First-principles data

Crystal, Space group, System, expt., Theory, Remark, Result
hafnium tin selenide Hf₃SnSe₈, "P2/m, no. 10", "two-dimensional crystal, 1L", -, rVV10, -, cleavage energy Ecl 0.38 J m⁻²
Cd₃MgS₂Se₂(11-20) surface, "R3m, no. 160", 8.4 Å slab, -, MACE-MPA-0 (machine-learned potential), -, surface energy σ 0.30 J m⁻²
Hf3Si2 on Ga2AsSb(110), -, -, -, r2SCAN with HSE06 band edges, this method failed a lab check: a barrier's change between two contacts on one III–V crystal; this method failed a lab check: a barrier's change between two nitrides or other such compounds on Si or Ge, Schottky barrier to the conduction band 0.10 eV; Schottky barrier to the valence band 0.32 eV
In4(P2S6)3, P21/c, "(100) surface, ending in 9 S over 3 P, from the bulk band edges", -, r2SCAN+rVV10, -, surface EA 4.51 eV
TiAl2, Cmmm, -, volume = 16.09 Å³/atom (diffraction), r2SCAN+D3(BJ)-ATM, -, average volume per atom 15.5 Å^3/atom
lanthanum cobalt gallium nitride La₂Co₂Ga₂N, "C2/m, no. 12", -, -, r²SCAN, "With all its spins parallel, the crystal lies 6.1 meV per spin above this order in r2SCAN, which is far less than in the model. So its spins don't follow the model, and none of these values can be relied on", average spin moment per Co atom including induced moments 1.09 μB
gallium telluride Ga₂Te₅, "I4/m, no. 87", -, -, r2SCAN+rVV10, -, Ga root mean square displacement (1D RMSD) at 298 K 0.114 angstrom; Te root mean square displacement (1D RMSD) at 298 K 0.113 angstrom
BaSeO₃, "P2₁/m, no. 11", n-type carriers, -, r2SCAN + SOC, -, thermoelectric power at 600 K and a carrier density of 1e+18 cm⁻³ -707 uV/K; thermoelectric power at 600 K and a carrier density of 1e+19 cm⁻³ -509 uV/K; thermoelectric power at 600 K and a carrier density of 1e+20 cm⁻³ -314 uV/K; thermoelectric power at 600 K and a carrier density of 1e+21 cm⁻³ -140 uV/K
intermetallic CaMg₅Pt₂, "Immm, no. 71", -, -, r²SCAN, -, CIELAB lightness 86; CIELAB red-green coordinate a* 2; colour coordinate b* 3; metric chroma C*ab 4
intermetallic CuInGa, "F-43m, no. 216", -, -, r²SCAN, -, volume-normalized absorption cross section of a small nanosphere in water (400–700 nm) 6.9 μm²/μm³; volume-normalized absorption cross section of a small nanosphere in water (700–1350 nm) 3.9 μm²/μm³
barium hafnium fluoride BaHf₂F₁₁, "Ibam, no. 72", -, -, r²SCAN, -, occupation n_5p per Ba atom 5.9; barycentre of the filled part of the Ba 5p band referenced to the Fermi energy -7.82 eV; occupation n_5d per Hf atom 1.4; barycentre of the filled part of the Hf 5d band referenced to the Fermi energy -2.67 eV; occupation n_2p per F atom 5.6; barycentre of the filled part of the F 2p band referenced to the Fermi energy -1.44 eV
C₆H₂₆As₂Mn₃N₈S₆, "P-1, no. 2", -, -, r2SCAN+rVV10, -, occupation n_3p per S atom 4.8; occupied S 3p band centre relative to the VBM -2.97 eV
calcium copper zinc arsenide Ca₃Cu₂Zn₂As₄, "P-3m1, no. 164", p-type conduction, -, r2SCAN + SOC, "The undoped crystal's own electrons and holes change the coefficient by 10 μV/K or more up to 10¹⁸ per cm³ at 300 K, up to 10¹⁹ at 600 K and up to 10²⁰ at 900 K, and the second set's often at heavier doping and lower temperature too. Those values hang on the gap, and on giving electrons and holes the same relaxation time. r2SCAN usually makes a gap too narrow. HSE06 gives these bands a gap of 0.61 eV", peak thermoelectric power factor per relaxation time at room temperature 5.2 ×10¹⁰ W/(m K² s); peak thermoelectric power factor per relaxation time at 600 K 13 ×10¹⁰ W/(m K² s); peak thermoelectric power factor per relaxation time at 900 K 18 ×10¹⁰ W/(m K² s)
magnesium rhenium carbide MgReC₂, "P6₃/mmc, no. 194", "wavelength: 633, thickness: 10", -, r²SCAN, -, minimum ħω_p over polarizations 3.58 eV; second-highest principal plasma energy divided by the highest 1; optical transmission window width above the lowest-energy plasmon 0.00 eV; reflectance (633 nm) 28 %; plasmonic quality factor −ε1/ε2 at 633 nm 0.00; L* value 61
platinum sulfide PtS₂, "R-3m, no. 166", temperature: 600 K, -, r2SCAN+rVV10, -, median group velocity of heat-carrying phonons along the direction of lowest thermal conductivity 0.88 km/s; median heat-carrier lifetime in the least thermally conductive direction 32 ps
Mo2MnGaN, P4/mmm, -, -, r²SCAN, -, occupation n_4d per Mo atom 5.1; barycentre of the filled part of the Mo 4d band referenced to the Fermi energy -2.74 eV; occupation n_3d per Mn atom 5.6; barycentre of the filled part of the Mn 3d band referenced to the Fermi energy -2.90 eV; occupation n_4s per Ga atom 1.1; barycentre of the filled part of the Ga 4s band referenced to the Fermi energy -7.66 eV